Simulation summary

crystal & space group & system & expt. & method & volume [Å³ per atom] \\
\hline
LiAu$_{2}$Al & Fm$\bar{3}$m & - & - & PBEsol & 15.1 \\
Sr$_{6}$MgTe$_{8}$O$_{22}$ & P1 & - & - & r2SCAN & 17.6 \\
Rb$_{2}$Zn$_{2}$AsSb & P$\bar{6}$m2 & - & - & r2SCAN & 31.1 \\
Sc$_{2}$AsTe$_{2}$ & R$\bar{3}$m & - & - & rev-vdW-DF2 & 25.7 \\
Nb6InSn & Pm-3 & -2% uniaxial strain along [001] & - & r2SCAN & 18.6 \\
TaV2SiC4 & P3m1 & +2% biaxial strain in the (10-10) plane & - & HSE06 & 11.9 \\
CaLaCuZn & F$\bar{4}$3m & - & - & r2SCAN & 24.2 \\
LaCuAl$_{11}$ & C2/m & - & - & r2SCAN & 17.2 \\
Al3AsSb2 & P3m1 & at 2 GPa & - & MS-PBEl & 26.9 \\
Nb$_{3}$Zn & Pm$\bar{3}$n & - & - & r2SCAN & 17.1 \\
Sc2Cu2Sn & P4/mbm & - & - & LDA & 16.7 \\
RbNaS & P4/nmm & -0.5% [001] uniaxial strain & unstrained RbNaS (P4/nmm): volume = 27.78 Å³/atom (diffraction) & PBEsol+D3(BJ) & 25.5 \\
NaLi3Cl2I2 & C2 & - & - & r2SCAN & 28.2 \\
ScAs & P6$_{3}$/mmc & - & ScAs (Fm-3m): volume = 20.39 Å³/atom (diffraction) & revTPSS & 20.9 \\
VP$_{0.75}$Mo$_{0.25}$O$_{5}$ & P4/n & disordered solid solution & - & r²SCAN+U+rVV10 & 11.4 \\
SmBS$_{3}$ & Pna2$_{1}$ & - & volume = 19.53 Å³/atom (298 K, diffraction) & r2SCAN & 19.9 \\
TaSi & Pnma & +1% [001] uniaxial strain & - & r2SCAN & 15.2 \\
Ca$_{8}$N$_{5}$ & C2/m & - & - & r2SCAN & 20.6 \\
K2MnCl4F2 & C2/m & - & - & r²SCAN+U & 22.8 \\
Sc3Hf2N4 & R-3m & -0.5% uniaxial strain along [0001] & - & PBEsol & 12.6 \\
Ca$_{8}$Bi$_{5}$At & I$\bar{4}$ & - & - & r²SCAN+rVV10 & 32.2 \\
Zn$_{3}$CdAl$_{4}$As$_{4}$O$_{4}$ & P1 & - & - & PBEsol & 16.8 \\
TaV$_{3}$C$_{2}$ & Imma & - & - & r2SCAN & 11.8 \\
SrGa$_{2}$S$_{4}$ & I422 & - & - & r2SCAN & 23.8 \\